| Crystal | Space group | Theory | Result | experiment |
|---|---|---|---|---|
| orthorhombic Ta6W5Rh | No. 71 | r2SCAN+rVV10 | G-modulus 109 GPa; Young's modulus 288 GPa | - |
| orthorhombic InNbO4 | No. 65 | DFT-r2SCAN | G-modulus 82.9 GPa; Young's modulus 218 GPa; Poisson ratio 0.31; crystal density 6.09 g cm⁻³; bulk modulus (K) 183 GPa; universal elastic anisotropy (AU) 2.7 | InNbO4 (P2/c): bulk modulus 179 GPa (powder, synchrotron X-ray diffraction under pressure) |
| tetragonal LaPtCuGe2 | No. 129 | DFT-r2SCAN | G-modulus 50.2 GPa; Young's modulus 132 GPa; Poisson ratio 0.31; crystal density 9.52 g cm⁻³; bulk modulus (K) 117 GPa; universal elastic anisotropy (AU) 0.30 | - |
| tetragonal TiAg3 | No. 129 | DFT-r2SCAN | G-modulus 36.0 GPa; Young's modulus 97.3 GPa; Poisson ratio 0.35; crystal density 8.96 g cm⁻³; bulk modulus (K) 108 GPa; universal elastic anisotropy (AU) 1.1 | - |
| tetragonal Ca4PdPt3 | No. 123 | DFT-r2SCAN | G-modulus 27.3 GPa; Young's modulus 73.0 GPa; Poisson ratio 0.34; crystal density 8.45 g cm⁻³; bulk modulus (K) 74.9 GPa; universal elastic anisotropy (AU) 0.60 | - |
| monoclinic Y4GeTe4 | No. 12 | r2SCAN+rVV10 | G-modulus 31.8 GPa; Young's modulus 77.2 GPa; Poisson ratio 0.21; crystal density 5.56 g cm⁻³; bulk modulus (K) 44.8 GPa; universal elastic anisotropy (AU) 0.55 | - |
| hexagonal NaPd3Ge2 | No. 191 | DFT-r2SCAN | G-modulus 29 GPa; Young's modulus 81 GPa | - |
| hexagonal Mg5Ti3O8 | No. 187 | DFT-r2SCAN | G-modulus 141 GPa; Young's modulus 342 GPa | - |
| ZnSnSi2O6 | C2/c | DFT-r2SCAN | G-modulus 44.1 GPa; Young's modulus 112 GPa; Poisson ratio 0.27; crystal density 4.20 g cm⁻³; bulk modulus (K) 66.9 GPa; universal elastic anisotropy (AU) 1.9 | - |
| orthorhombic Y2NiAuGa4 | No. 38 | DFT-r2SCAN | G-modulus 61.1 GPa; Young's modulus 153 GPa; Poisson ratio 0.25; crystal density 8.21 g cm⁻³; bulk modulus (K) 103 GPa; universal elastic anisotropy (AU) 0.42 | - |
| orthorhombic BaSr2 | No. 63 | DFT-r2SCAN | G-modulus 7.0 GPa; Young's modulus 17.2 GPa; Poisson ratio 0.24; crystal density 2.90 g cm⁻³; bulk modulus (K) 10.8 GPa; universal elastic anisotropy (AU) 0.29 | - |
| tetragonal Sc5GaTe4 | No. 87 | DFT-r2SCAN | G-modulus 39.4 GPa; Young's modulus 98.2 GPa; Poisson ratio 0.25; crystal density 5.39 g cm⁻³; bulk modulus (K) 64.3 GPa; universal elastic anisotropy (AU) 0.60 | - |
| tetragonal Rb2SnTe5 | No. 140 | r2SCAN+rVV10 | G-modulus 11.9 GPa; Young's modulus 29.9 GPa; Poisson ratio 0.25; crystal density 5.28 g cm⁻³; bulk modulus (K) 19.6 GPa; universal elastic anisotropy (AU) 0.40 | Rb2SnTe5 (tetragonal): density 5.31 g/cm³ (X-ray density) |
| rhombohedral Mg2Co3Sb | No. 166 | DFT-r2SCAN | G-modulus 61.9 GPa; Young's modulus 155 GPa; Poisson ratio 0.25; crystal density 6.26 g cm⁻³; bulk modulus (K) 105 GPa; universal elastic anisotropy (AU) 0.24 | - |
| tetragonal NiPtZn2 | No. 123 | DFT-r2SCAN | G-modulus 69.6 GPa; Young's modulus 185 GPa; Poisson ratio 0.33; crystal density 12.3 g cm⁻³; bulk modulus (K) 182 GPa; universal elastic anisotropy (AU) 1.1 | - |
| trigonal CaAl2Si2O8 | No. 165 | DFT-r2SCAN | G-modulus 49.7 GPa; Young's modulus 129 GPa; Poisson ratio 0.30; crystal density 2.77 g cm⁻³; bulk modulus (K) 104 GPa; universal elastic anisotropy (AU) 0.30 | CaAl2Si2O8 (Ca-feldspar, P-1): Young's modulus 99 GPa, Poisson's ratio 0.303; CaAl2Si2O8 (anorthite, P-1): shear modulus 40 GPa (298 K, average over crystal directions), density 2.76 g/cm³ (specific gravity), bulk modulus 80 GPa (single crystal, high-pressure X-ray diffraction) |